Calculated properties

CaMgNiH4 [P2_13, No. 198] by r²SCAN => volume 11 Å³ per atom
CrFe14Ir [Cmmm] by r²SCAN => volume 12 Å³ per atom
GeTe2 [P41212] by OFR2 => volume 33 Å³ per atom
TiO2-II [Pbcn] by r2SCAN+rVV10 => volume 10 Å³ per atom [lab value: TiO2 (P42/mnm): volume 10.41 Å³/atom (diffraction)]